We ran r²SCAN on hexagonal Ga2S3 and found that its energy of formation is -0.8 eV per atom. In experiments on Ga2S3 (Cc), the formation enthalpy is -516.3 kJ/mol (298 K).
When W3MoSe4S4 (P3m1) (at 300 K) is calculated with r2SCAN+rVV10, the median free path (heat carriers) is 250 nm, the median speed (heat carriers) is 2.8 km/s and the median lifetime (heat carriers) is 58 ps.
When ZrNiAs (P-6m2) is calculated with r²SCAN, the quadrupole coupling size (Ni) is 7.67 MHz, the highest NQR line (Ni) is 3.83 MHz, the field gradient Vzz (As) is 0.16 ×10²¹ V/m², the field gradient's asymmetry (As) is 0.00, the quadrupole coupling size (As) is 1.22 MHz and the highest NQR line (As) is 0.612 MHz.
We ran HSE06 on NbO(PO4) (P4/nmm) and found that its volume is 12 Å³ per atom. Experiment gives NbO(PO4) (P4/n) a volume of 11.97 Å³/atom (298 K, diffraction).
We ran r2SCAN+rVV10 with HSE06 band edges on a Co_Zr center in ZrMo2O8 (C2/m) (in the growth that favours it most) (remark: further charges may be stable) and found that its formation energy with Fermi level in mid gap is 1.95 eV.
We ran RPBE on NiCu3(001) surface (Cmmm) and found that its adsorption energy of H by RPBE is -0.10 eV.
When Li4TmY3Te8 (R-3m) is calculated with r2SCAN+rVV10, the hole mass (in the ab plane) is 0.87 m_e and the hole mass (along c) is 0.35 m_e.
When C28H34CoN4O12 (P-1) is calculated with r2SCAN+rVV10, the energy above hull is 162 meV/atom, the cohesive energy is 4.87 eV/atom and the density is 1.58 g/cm³.
When Fe3NiPd4Al8 (Pm-3m) (double counting: fixed, bands: pbesol, kelvin: 600) is calculated with PBEsol+DMFT at 600 K with a fixed double counting, the magnetic ions' share of the states at the poorer edge of the gap by DMFT, taken as 0 if there is no gap or a wide band sets it is 0.00 %.
When KAgCrCl6 (C2) is calculated with r2SCAN+U+rVV10, the net moment is 0.0 μB per atom.
We ran r2SCAN+rVV10 on BaCl2 (P42/mnm) and found that its calculated band gap is 5.7 eV.
When HgZnSi2P4 (I-4) is calculated with r²SCAN, the density is 4.629 g/cm³, the mean distance to the nearest neighbour is 2.304 Å, the lattice constant a is 5.508 Å, the lattice constant c is 10.55 Å and the mean distance from the Hg site to its 4 nearest neighbours is 2.522 Å.
We ran HSE06 on S_i migration in rhombohedral LiTaO3 (charge state -2) (remark: In r2SCAN a form with the displaced host atom further from the guest, or the host further rearranged, lies up to 0.3 eV below the lowest compact form; The lowest form's or the saddle's largest moves, in the smaller cell and then in HSE06, add up to over 0.8 Å, so HSE06's value is less sure) and found that its migration barrier (along [1 -1 -1]) is 0.60 eV.
We ran r²SCAN on amorphous Hf71Ta29 oxide (remark: a learned potential made the glass) and found that its static dielectric constant is 18.980.
When Sc4ZrAu5(010) surface (C2/m) is calculated with r²SCAN, the work function is 3.7 eV.
When Na2Al2Si3O10·2H2O (Fdd2) is calculated with r²SCAN, the highest phonon frequency is 3705 cm-1, the mean phonon frequency is 685 cm-1, the Debye temperature of the mean phonon frequency is 1314 K, the widest phonon gap is 1832 cm-1, the zero point energy is 127.4 meV/atom and the isochoric specific heat at 298 K is 0.914 J/(g K).